{"formula": "delafossite CuCoO2", "sg": "R-3m", "xc": "DFT-r2SCAN", "average volume per atom [Å³/atom]": 9.8, "expt.": "volume = 10.05 Å³/atom (diffraction)"}
{"formula": "TaInSeS", "sg": "Pmc21", "case": "2 + 2 superlattice", "xc": "AM05", "average volume per atom [Å³/atom]": 22.0}
{"formula": "fcc Pd", "xc": "PET-OMat-S (machine-learned potential)", "average volume per atom [Å³/atom]": 15.3, "expt.": "volume = 14.71 Å³/atom (diffraction)"}
{"formula": "potassium mercury selenide (K2Hg3Se4)", "sg": "Pbcn", "xc": "r2SCAN+rVV10", "average volume per atom [Å³/atom]": 29.0}
{"formula": "1T-TaS2", "xc": "vdW-DF3-opt2", "average volume per atom [Å³/atom]": 19.0, "expt.": "TaS2 (Fmm2): volume = 35.06 Å³/atom (diffraction)"}
{"formula": "lithium platinum antimonide (Li3Pt2Sb2)", "sg": "P-4m2", "xc": "DFT-r2SCAN", "average volume per atom [Å³/atom]": 17.2}
{"formula": "intermetallic LaPdCd", "sg": "P-62m", "xc": "DFT-r2SCAN", "average volume per atom [Å³/atom]": 23.9}
{"formula": "LiBC4N4", "sg": "P-43m", "xc": "DFT-PBE", "average volume per atom [Å³/atom]": 17.0}
{"formula": "rubidium chromium oxide (Rb3CrO3)", "sg": "P63/mcm", "xc": "DFT-r2SCAN", "average volume per atom [Å³/atom]": 37.0}
{"formula": "CaGe2S5", "sg": "Fd-3m", "xc": "r2SCAN+rVV10", "average volume per atom [Å³/atom]": 23.6}
{"formula": "RbIn(CO3)2", "sg": "C2/c", "xc": "DFT-HSE06", "average volume per atom [Å³/atom]": 13.7}
{"formula": "B1 CdO", "xc": "DFT-PBEsol", "average volume per atom [Å³/atom]": 13.0, "expt.": "volume = 12.94 Å³/atom (diffraction)"}
{"formula": "bismuth indium telluride (BiInTe3)", "sg": "R3m", "xc": "r2SCAN+rVV10", "average volume per atom [Å³/atom]": 33.2}
{"formula": "barium gold arsenide (BaAuAs)", "sg": "P63/mmc", "xc": "DFT (LDA)", "average volume per atom [Å³/atom]": 26.0}
{"formula": "rock-salt ZrC", "xc": "WC", "average volume per atom [Å³/atom]": 12.8, "expt.": "volume = 12.98 Å³/atom (298 K, diffraction)"}
{"formula": "intermetallic BaMg", "sg": "Cmcm", "xc": "DFT-PBE", "average volume per atom [Å³/atom]": 43.3}